Compound  Symmetry  Case  experiment  Functional  Result
LiMnSb  F-43m  -  -  r²SCAN+rVV10, averaged at 300 K  ⟨m_h*⟩ 1.27 mₑ
ScHf₃Al₁₂  P4mm  gallium on the aluminum site (Ga(Al)) (site 7 of 8), sublattice concentration 1/24  -  PBE  DOS within ~0.4 eV of E_F 0.289 states/eV per atom
Ta₂NbS₆  P-31m  -  -  r²SCAN+rVV10  energy per unit area required to peel a layer from the bulk 23.8 meV/Å^2
antifluorite sodium telluride  -  -  volume = 32.60 Å³/atom (diffraction)  LDA  cell volume per atom 30.2 Å³/atom